{"formula": "WMo3S7Se", "sg": "P3m1, trigonal", "xc": "r2SCAN", "calculated electronic band gap [eV]": 0.6}
{"formula": "Pb2Bi2S5", "sg": "P3m1, trigonal", "case": "ordered P3m1 structure with 36% unlike-atom pairs", "xc": "rev-vdW-DF2", "remark": "doubtful: the gap is so narrow that the bands may be crossed or inverted", "calculated electronic band gap [eV]": 0.1}
{"formula": "strontium metatantalate", "sg": "P-31m, trigonal", "case": "+2.4% (10-10) biaxial strain, out-of-plane dimension fixed", "measured": "unstrained SrTa2O6 (phase not stated): band gap 4.4 eV (powder)", "xc": "HSE06", "calculated electronic band gap [eV]": 6.0}
{"formula": "YZrCo3Al", "sg": "R3m, rhombohedral", "xc": "HSE06", "calculated electronic band gap [eV]": 0.0}
{"formula": "Sc3MnCu2Pb3", "sg": "Amm2", "xc": "r2SCAN", "calculated electronic band gap [eV]": 0.0}
{"formula": "GaSb0.111P0.889", "sg": "F-43m", "case": "random alloy", "xc": "HSE06", "calculated electronic band gap [eV]": 2.0}
{"formula": "Y3PdCd3Ge2", "sg": "P-62m, hexagonal", "xc": "r2SCAN", "calculated electronic band gap [eV]": 0.0}
{"formula": "SrCrF6", "sg": "Fm-3m, cubic", "xc": "HSE06", "calculated electronic band gap [eV]": 3.2}
{"formula": "CrPd3Au12", "sg": "P4/mmm", "xc": "HSE06", "calculated electronic band gap [eV]": 0.0}
{"formula": "NaBeBO3", "sg": "P-1, triclinic", "xc": "HSE06", "calculated electronic band gap [eV]": 6.7}
{"formula": "Cu3Au4Ga", "sg": "Cmmm, orthorhombic", "xc": "r2SCAN", "calculated electronic band gap [eV]": 0.0}
{"formula": "CdH2SeBr2", "sg": "Cmc21", "xc": "HSE06", "calculated electronic band gap [eV]": 3.9}
{"formula": "NdCuS2", "sg": "P21/c", "xc": "HSE06", "remark": "4f levels left out", "calculated electronic band gap [eV]": 2.0}
{"formula": "PrLuSe3", "sg": "Cmcm, orthorhombic", "measured": "optical gap 1.56 eV (at an unstated temperature, by diffuse reflectance)", "xc": "HSE06", "remark": "4f levels left out", "calculated electronic band gap [eV]": 1.1}
{"formula": "ScRhSnAl4", "sg": "P4/mmm", "case": "-1% biaxial strain in the (100) plane", "xc": "HSE06", "calculated electronic band gap [eV]": 0.0}
{"formula": "C12H8O3S", "sg": "P-1", "xc": "HSE06", "calculated electronic band gap [eV]": 4.1}
{"formula": "Zr4O5N2", "sg": "P1", "xc": "HSE06", "calculated electronic band gap [eV]": 3.4}
{"formula": "PdAg4Sn", "sg": "C2/m, monoclinic", "xc": "LDA (VWN)", "calculated electronic band gap [eV]": 0.0}
{"formula": "rutile-type zirconium oxide", "sg": "P4_2/mnm, tetragonal", "measured": "ZrO2 (phase not stated): band gap 5.8 eV (gate oxide)", "xc": "HSE06", "calculated electronic band gap [eV]": 5.3}
{"formula": "LiCa2TcN4", "sg": "Pmn2_1, orthorhombic", "xc": "HSE06", "calculated electronic band gap [eV]": 3.2}
{"formula": "Nowotny–Juza lithium zinc nitride", "case": "at the r2SCAN geometry", "measured": "band gap 1.91 eV (at an unstated temperature)", "xc": "G₀W₀@r2SCAN", "calculated electronic band gap [eV]": 2.1}
{"formula": "Ga2Al2BP5", "sg": "R3m, rhombohedral", "case": "with the lattice vectors of Ga2Al2BAs5", "xc": "HSE06", "calculated electronic band gap [eV]": 1.3}
{"formula": "Sr3In4Ga2As6", "sg": "C2/m, monoclinic", "xc": "HSE06", "calculated electronic band gap [eV]": 0.0}
{"formula": "YPt2Cu2", "sg": "I4/mmm", "case": "(100) surface, 3.7 Å film", "xc": "HSE06", "calculated electronic band gap [eV]": 0.0}